Ca2BiH (P4/nmm) | r2SCAN shifted to the HSE06 gap+SOC | ordinary index no at 589 nm (E ⊥ c) 3.91 | index of refraction along c at a wavelength of 589 nm 3.87
GeNbCl5F3 (P-1) | DFT-HSE06 | calculated band-gap energy 2.93 eV
KRuTeO6 (P312) | DFT-r2SCAN | 11 component of the elastic stiffness tensor in Voigt notation 181 GPa | 12 component of the elastic stiffness tensor in Voigt notation 92.3 GPa | 13 component of the elastic stiffness tensor in Voigt notation 21.8 GPa | 33 component of the elastic stiffness tensor in Voigt notation 46.4 GPa | 44 component of the elastic stiffness tensor in Voigt notation 16.1 GPa | 15 component of the elastic stiffness tensor in Voigt notation -5.9 GPa
F-43m InP(110) on Pm-3m KMnF3(110), fit 2 | r2SCAN+rVV10 with HSE06 band edges | VBO (InP − KMnF3) 2.02 eV | CBO (InP − KMnF3) -1.68 eV
BaIrSn2 (Cmcm) | DFT-r2SCAN (remark: metallic, and in good metals electrons carry most of the heat) | K/μ 2.20 | longitudinal wave velocity 3.45 km/s | shear-wave speed cs 1.84 km/s | mean sound velocity vm 2.05 km/s | θD 204 K | minimum lattice thermal conductivity 0.44 W m-1 K-1
Mg4Ti15ReN20 (P4/m), neutral N vacancy, N-rich | DFT-r2SCAN | energy of formation 0.45 eV
Tb3Ni2Ga9 (Immm) | r2SCAN, from the optical spectrum | plasma frequency of the Drude term 3.95 eV
Sr4Pd3Ag (Pmm2) | DFT-r2SCAN | bare Drude plasma energy 3.48 eV | lowest principal unscreened plasma frequency 3.13 eV | lowest plasmon energy 6.29 eV | plasmonic quality factor −ε1/ε2 at 633 nm 0.16 | solar absorptivity of the opaque material 49 % | visible light transmittance of a 10 nm film 39 %
GdSi/AlGaAs2(001) interface | DFT-r2SCAN | interfacial energy σ -0.17 J m⁻²
Sc3AsSe2 (Immm) | DFT-r2SCAN | imaginary part of the interband dielectric function at 3 eV 5.6 | imaginary part of the interband dielectric function at 5 eV 8.8
Ni2PtCu (Cmmm) | DFT-r2SCAN | bare Drude plasma energy 5.98 eV | lowest principal unscreened plasma frequency 5.52 eV | plasmonic quality factor −ε1/ε2 at 633 nm 0.66 | solar absorptivity of the opaque material 28 % | visible light transmittance of a 10 nm film 24 % | spectral extent of optical hyperbolicity 0.00 eV
Ru2Rh3Pt2 (C2/m) | DFT-r2SCAN | 44 component of the elastic stiffness tensor in Voigt notation 198 GPa | 55 component of the elastic stiffness tensor in Voigt notation 150 GPa | 66 component of the elastic stiffness tensor in Voigt notation 203 GPa | 15 component of the elastic stiffness tensor in Voigt notation -34.5 GPa | 25 component of the elastic stiffness tensor in Voigt notation 0.8 GPa | 35 component of the elastic stiffness tensor in Voigt notation 32.7 GPa
Sr2In2Bi2As (C2/m), neutral In vacancy, supercell of 28 atoms | SCAN+rVV10 | density of states N(E) averaged over approximately EF ± 0.4 eV 0.332 states/eV per atom
LaHPo (P-6m2), H vacancy, in the growth that favours it most | r2SCAN with HSE06 band edges | formation energy (charge +1, Fermi level at VBM) -1.59 eV | formation energy (charge 0, Fermi level at VBM) 0.02 eV | formation energy (charge -1, Fermi level at VBM) 2.50 eV
Nb4Pd3Se12 (C2/m) | r2SCAN+rVV10 | Drude plasma frequency 1.85 eV | Fermi velocity vF (rms) 2.92 ×10⁵ m/s | electrical resistivity times electron MFP 45.1 ×10⁻¹⁶ Ω m² | minimum plasma frequency 0.55 eV | maximum plasma frequency 2.73 eV | ρλ along the most favorable axis 22.3 ×10⁻¹⁶ Ω m²
Ga4BiAs3 (P-43m) | r2SCAN+rVV10 | main component Vzz of the EFG tensor at Ga -0.38 ×10²¹ V/m² | EFG asymmetry parameter η at the Ga site 0.00 | absolute value of eQV_zz/h at the gallium nucleus 1.57 MHz | highest ν_NQR(Ga) 0.787 MHz | main component Vzz of the EFG tensor at Bi 0.00 ×10²¹ V/m² | main component Vzz of the EFG tensor at As 3.30 ×10²¹ V/m²
Hf2Pd4Au3 (C2/m) | DFT-r2SCAN | bare Drude plasma energy 3.69 eV | lowest principal unscreened plasma frequency 3.21 eV | lowest plasmon energy 12.05 eV | solar absorptivity of the opaque material 48 % | visible light transmittance of a 10 nm film 21 % | spectral extent of optical hyperbolicity 0.00 eV
CsCl-type BaS | r2SCAN+rVV10 | modulus of rigidity (G) 27 GPa | elastic modulus (E) 69 GPa
PdCuAu6 (P4/mmm) | DFT-r2SCAN | main component Vzz of the EFG tensor at Cu -0.11 ×10²¹ V/m² | EFG asymmetry parameter η at the Cu site 0.00 | absolute value of eQV_zz/h at the copper nucleus 0.603 MHz | highest ν_NQR(Cu) 0.301 MHz
CrSnO2 (R-3m) | DFT-r2SCAN | modulus of rigidity (G) 66 GPa | elastic modulus (E) 173 GPa
LiH (Fm-3m) | r2SCAN shifted to the HSE06 gap | n∞ 1.92 | high-frequency dielectric constant ε∞ 3.67 | refractive index at a wavelength of 589 nm 2.00 | V-number 15 | direct absorption onset at α = 1 μm⁻¹ 3.97 eV | calculated absorption onset energy minus bandgap 0.00 eV [experiment: refractive index 1.9847 (at 589.2 nm, 298 K, prism refraction), electronic permittivity 3.6 (table mostly at 300 K)]
ScTeSe (010) surface (Cmcm), slab thickness = 14.5 Å | DFT-r2SCAN | density of states N(E) averaged over approximately EF ± 0.2 eV 0.823 states/eV per atom
BaAu4In2 (I4/mcm) | DFT-r2SCAN | Drude plasma frequency 5.15 eV | Fermi velocity vF (rms) 7.51 ×10⁵ m/s | electrical resistivity times electron MFP 15.0 ×10⁻¹⁶ Ω m² | minimum plasma frequency 4.53 eV | maximum plasma frequency 6.19 eV | ρλ along the most favorable axis 9.74 ×10⁻¹⁶ Ω m²
Zr2HfRh3 (Immm) | PET-OMat-S (machine-learned potential) (remark: without LO-TO splitting) | ω_max(Γ) 182 1/cm
tetragonal CsPb2Br5 (I4/mcm) | r2SCAN shifted to the HSE06 gap+SOC | direct absorption onset at α = 1 μm⁻¹ 3.47 eV | calculated absorption onset energy minus bandgap 0.20 eV | direct absorption onset at α = 10 μm⁻¹ 3.65 eV | direct absorption coefficient at 589 nm 0.00 per μm | theoretical maximum power conversion efficiency of a 0.5 μm thick solar cell from direct absorption 1.3 %
CdS(110) (F-43m)/SmSI(0001) (R-3m) | r2SCAN+rVV10 | work of interfacial separation 0.209 J m⁻² | shortest interatomic distance across the interface 3.45 Å | interfacial dipole shift 0.457 eV
Dy2Fe2Te (P63/mmc) | DFT-r2SCAN | D_calc 8.49 g/cm^3 | signed distance to the hull of all other phases (positive above) 102 meV/atom | D(EF) 0.45 per eV per atom
Sb7PS12 (Pm) | r2SCAN+D3(BJ) | conduction-band effective mass 0.59 mₑ
C10H22Cl4Se2Sn (C2/c), 119Sn Mössbauer spectrum | r2SCAN+rVV10 | δIS (Sn, rel. to CaSnO3 or SnO2) 0.94 mm/s | quadrupole splitting (QS) at the Sn site 0.14 mm/s | main component Vzz of the EFG tensor at Sn 1.49 ×10²¹ V/m² | EFG asymmetry parameter η at the Sn site 0.97
Ca2Bi2O2S3 (C2/m) | HSE06+SOC | electrical conductivity per relaxation time σ/τ of the undoped material at 900 K 0.00012 ×10¹⁸ per Ω m s
Zr3CuAu2Al3 (P-62m) | DFT-r2SCAN (remark: metallic, and in good metals electrons carry most of the heat) | K/μ 1.99 | longitudinal wave velocity 5.29 km/s | shear-wave speed cs 2.90 km/s | mean sound velocity vm 3.24 km/s | θD 368 K | minimum lattice thermal conductivity 0.90 W m-1 K-1
AgTeSe4 (P2/c) | r2SCAN+rVV10 | modulus of rigidity (G) 5.6 GPa | elastic modulus (E) 16.0 GPa | lateral contraction ratio ν 0.43 | D_calc 5.65 g/cm^3 | modulus of hydrostatic compression 38.3 GPa | elastic anisotropy index Aᵁ 8.0